DFT results

According to DFT-HSE06, CsB<sub>2</sub>F<sub>7</sub> [Cm, No. 8] has a net magnetic moment of 0.00 μB per atom.
At the DFT-r2SCAN level, NbNi5Ga4 [P-3m1] shows a formation energy of -0.37 eV per atom.
At the DFT-HSE06 level, cesium lead chloride [Cmcm, No. 63] shows a calculated least direct gap of 4.18 eV.
According to r²SCAN+rVV10, CsAuTe [Pmma, No. 51] has a formation energy of -0.79 eV per atom.
According to r²SCAN+D4, Bi<sub>2</sub>Ge<sub>2</sub>Se<sub>5</sub> [P-3m1, No. 164] has a density of 6.69 g/cm³ and an energy above competing phases of 45 meV/atom.
According to DFT-r2SCAN, Rh2TlIn [Fm-3m] has a volume of 17.0 Å³ per atom.
According to DFT-r2SCAN, the (11-20) surface of Ir5Ga [P63/mcm] has a work function of 5.26 eV.
According to r²SCAN+rVV10, antifluorite rubidium sulfide has a net magnetic moment of 0.00 μB per atom.
According to DFT-PBEsol, δ′-NbN [P63/mmc] has a density of states within about 0.2 eV of the Fermi level of 0.202 states/eV per atom, a mean Fermi velocity of 4.733 10⁵ m/s, a Drude plasma energy (mean over directions) of 3.493 eV, a Drude plasma energy (in the basal plane) of 3.258 eV, a Drude plasma energy (along c) of 3.919 eV and a resistivity times mean free path, ρλ (mean over directions) of 20.55 10⁻¹⁶ Ω m². In experiments on NbN (Fm-3m), the plasma energy is 7.17 eV (film, 295 K, Drude-Lorentz fit to published optical spectra) and the plasma energy is 9.15 eV (film, Drude-Lorentz fit to a published dielectric function).
According to DFT-PBEsol, ScLiS<sub>2</sub> [P3m1, No. 156] has a lowest optical phonon at the zone centre (negative if imaginary) of 164.7 cm⁻¹.
According to GFN1-xTB (tight binding), 4H-SiC [P63mc] (at 9 GPa) has a volume of 10.8 Å³ per atom. When SiC (R3m) at ambient pressure is measured, the volume is 10.35 Å³/atom (diffraction).
At the r²SCAN+rVV10 level, TiTa<sub>4</sub>W [P4/mmm, No. 123] shows a largest atomic moment of 0.99 μB, a magnetisation of 0.00 T, a size of the spin polarisation at Fermi level of 0.0 % and a lead of parallel spins over the best other order of -60.3 meV per magnetic atom.